* monoclinic Hf2Ti4NiSb (Pm, No. 6): r2SCAN V/N 17.6 Å^3/atom
* monoclinic Sr6AuP2N (P2_1/c, No. 14): r²SCAN+rVV10 V/N 29.3 Å^3/atom
* orthorhombic bismuth(III) oxide (Bi2O3) (Pnma, No. 62): r²SCANh V/N 16.6 Å^3/atom [measured: Bi2O3 (P-421c): volume = 16.88 Å³/atom (diffraction)]
* monoclinic ThSe2Cl2 (C2/m, No. 12), biaxially strained by -1.5% in the (001) plane: r²SCAN+D3(BJ) V/N 29.0 Å^3/atom
* Sc2SbBi (R-3m): r2SCAN V/N 26.3 Å^3/atom
* Ag3AsS4 (Pmn21): HSE06+D3 V/N 21.7 Å^3/atom [measured: volume = 22.33 Å³/atom (diffraction)]
* tavorite-type lithium iron fluorosulfate: r²SCAN+U V/N 11.4 Å^3/atom
* rock-salt tin monoselenide: revM06 V/N 27.3 Å^3/atom [measured: volume = 27.27 Å³/atom (diffraction)]
* rhombohedral Pr4Te3Se (R-3m, No. 166): r²SCAN+rVV10 V/N 31.2 Å^3/atom
* monoclinic Sc2ZrTe4 (C2/m, No. 12): r²SCAN+rVV10 V/N 28.2 Å^3/atom
* Cd4Hg2S4TeSe (P1): Stillinger-Weber (force field) V/N 26.7 Å^3/atom
* orthorhombic Ge5Se4S (Pnma, No. 62): r²SCAN+rVV10 V/N 22.9 Å^3/atom
* trigonal PtAu2 (P-3m1, No. 164): HSE06 V/N 16.6 Å^3/atom
* Cs3In2As3 (Cmme): r2SCAN V/N 40.1 Å^3/atom
* tetragonal YbCo2 (I4_1/amd, No. 141): r2SCAN V/N 15.0 Å^3/atom [measured: YbCo2 (Fd-3m): volume = 15.04 Å³/atom (diffraction)]
* CsIrO2 (P-3m1): r2SCAN V/N 15.6 Å^3/atom
* tetragonal Ba2Pd4AuBi3 (P-4m2, No. 115): r²SCAN+rVV10 V/N 25.0 Å^3/atom
* monoclinic Sr2Pd2Zn (C2/c, No. 15): r2SCAN V/N 24.0 Å^3/atom
* monoclinic Ag7Pb3 (C2/m, No. 12), at 7.5 gigapascals: EAM (force field) V/N 19.2 Å^3/atom
* monoclinic AuZn2Sn (Cm, No. 8): r2SCAN V/N 19.7 Å^3/atom
* Cr3Si-type Nb3Si, +0.5% uniaxial strain parallel to [110]: PET-MAD-S 1.6 (machine-learned potential) V/N 16.7 Å^3/atom [measured: unstrained Nb3Si (Pm-3m): volume = 18.79 Å³/atom (diffraction)]
* Mn2Rh3Ge (P-3m1): r2SCAN V/N 13.8 Å^3/atom
* Mn2Ga5 (P4/mbm): PBEsol V/N 14.2 Å^3/atom [measured: volume = 15.19 Å³/atom (293 K, diffraction)]
* tetragonal Ba3In2O4S2 (I4/mmm, No. 139): r2SCAN V/N 20.1 Å^3/atom
* trigonal FePbTeO6 (P312, No. 149): PBEsol V/N 13.2 Å^3/atom
* ZrCuSiAs-type LaZnAsO: PBEsol V/N 18.4 Å^3/atom
* Mg2CdZnSe4 (I-42m): r²SCAN+rVV10 V/N 25.6 Å^3/atom
* tetragonal Sc2MoAg (P4/mmm, No. 123): r2SCAN V/N 19.1 Å^3/atom
* YbBr3 (R-3): r²SCAN+rVV10 V/N 32.6 Å^3/atom
* orthorhombic Ca3Cu2O5 (Immm, No. 71): r2SCAN V/N 12.1 Å^3/atom
* tetragonal Nb3Sc2Zn (P4/mmm, No. 123): HSE06 V/N 18.8 Å^3/atom
* rhombohedral lanthanum gallate (R-3c, No. 167): PBEsol V/N 11.7 Å^3/atom [measured: volume = 11.91 Å³/atom (diffraction)]